First-principles data

crystal; space group; case; measured; theory; remark; result
CsKTc2N4; I-4; -; -; r²SCAN; -; calculated band gap 0.00 eV
monoclinic W₂As₃; C2/m, #12; neutral As-on-W antisite defect (6-fold site), 30-atom host supercell; -; GGA-PBEsol; -; "mean outward shift of the defect site's first shell of neighbours 0.076 Å; largest shift of a host atom 0.380 Å"
cubic GdC; Fm-3m, #225; -; -; PET-OMat-S (machine-learned potential); -; volume 16.9 Å³/atom
trigonal InNa₃Cl₆; P-31c, #163; -; -; r2SCAN+rVV10; -; "density 2.65 g/cm³; energy above competing phases -5 meV/atom; cohesive energy 3.27 eV/atom"
trigonal ordered Zn₀.₅Cd₀.₅Te; P3m1, #156; 1/1 superlattice; -; DFT-LDA; -; calculated band gap 0.40 eV
trigonal Ti₂HfCN₂; P-3m1, #164; -; -; r²SCAN; -; "resistivity times mean free path, ρλ (in the basal plane) 8.200 10⁻¹⁶ Ω m²; resistivity times mean free path, ρλ (along c) 16.92 10⁻¹⁶ Ω m²; Poisson's ratio (Hill average) 0.207; longitudinal speed of sound in a polycrystal 7.787 km/s; transverse speed of sound in a polycrystal 4.735 km/s; elastic Debye temperature 710.7 K"
rhombohedral LuCmO₃; R-3, #148; -; -; r²SCAN; -; "largest atomic moment 6.32 μB; magnetisation 0.00 T; lead of parallel spins over the best other order -19 meV per magnetic atom"
SbFeO2F2; C2/c; +2% biaxial strain in the (100) plane, other dimensions held; -; GGA-PBEsol; -; "largest spin moment on one atom 3.730 μB; energy relative to the unstrained cell 3.905 meV/atom; mean in-plane stress, positive in tension 2.720 GPa"
monoclinic WHfO₄; P2₁/c, #14; -; -; r²SCAN; -; volume 12.0 Å³/atom
rhombohedral LaLiTe₂; R-3m, #166; temperature: 300; -; PET-OMat, anharmonic (SCPH), static frequency at 300 K (on a structure that the potential relaxed and DFT didn't); -; static frequency of the lowest optical mode at Γ at 300 K by SCPH in a learned potential 79 cm⁻¹
trigonal Zn₃LuK₂Ge₃; P3m1, #156; -; -; r²SCAN; -; "density 5.00 g/cm³; energy above competing phases 50 meV/atom; cohesive energy 2.77 eV/atom; states at Fermi level 0.26 per eV per atom"
tetragonal Bi₇Fe₂Na₈As₂; I4/mmm, #139; -; -; r²SCAN; -; "density 6.41 g/cm³; energy above competing phases 38 meV/atom; cohesive energy 2.42 eV/atom; states at Fermi level 0.36 per eV per atom"
tetragonal InOF (indium oxide fluoride); P4₂/m, #84; -; InOF (Fddd): density 6.6 g/cm³; r²SCAN; -; "density 6.19 g/cm³; energy above competing phases 59 meV/atom; cohesive energy 4.28 eV/atom"
hexagonal HfRbFrF₆; P6₃mc, #186; -; -; r²SCAN; -; calculated least direct gap 7.81 eV
rhombohedral KAsBr₆; R-3, #148; -; -; HSE; -; calculated least direct gap 1.08 eV
rhombohedral GdCs₇O₄S; R3, #146; -; -; GGA-PBE; -; "density 4.03 g/cm³; energy above competing phases 48 meV/atom; cohesive energy 3.30 eV/atom"
2H-SnS2; P-3m1; -2% biaxial strain in the (0001) plane; unstrained SnS2 (CdI2 type (C6), P-3m1): smallest direct gap 2.88 eV (direct transition, optical absorption); PBE+D3; -; calculated smallest direct gap 1.890 eV
orthorhombic Ga₂RuTh; Cmcm, #63; -; -; r²SCAN; -; volume 19.4 Å³/atom
hexagonal Ru₃Sc₃SiAs₂; P-62m, #189; -; -; r²SCAN; -; volume 15.8 Å³/atom
rhombohedral Ag₃KS₂; R-3m, #166; -; -; r²SCAN; -; formation energy -0.50 eV/atom
α-Cu₂BaSe₂; -; -; band gap 1.8 eV (powder, 295 K, diffuse reflectance); DD-r2SCANH with spin-orbit coupling; -; calculated band gap 1.71 eV
WS₂–5% MoS₂ solid solution with 10^20.25 cm⁻³ Nb doping, grown at 900 °C (anion share 0.7); -; -; -; VASP (PBEsol); in holes, at the solubility limit; log10 of the doping limit per cm³ 20.75
trigonal Cu₇K₃Rb₂P₄; P-3m1, #164; -; -; r²SCAN; -; "density 3.64 g/cm³; energy above competing phases 23 meV/atom; cohesive energy 3.14 eV/atom"
GaAlBiSb; R3m; temperature: 300, grain: 50; -; Boltzmann equation in PET-MAD (on a structure that the potential relaxed and DFT didn't); -; "free path beyond which half of the heat is carried at 300 K by the Boltzmann equation in a learned potential 463.3 nm; mean lattice thermal conductivity in grains of 50 nm at 300 K by the Boltzmann equation in a learned potential 4.8 W/(m K)"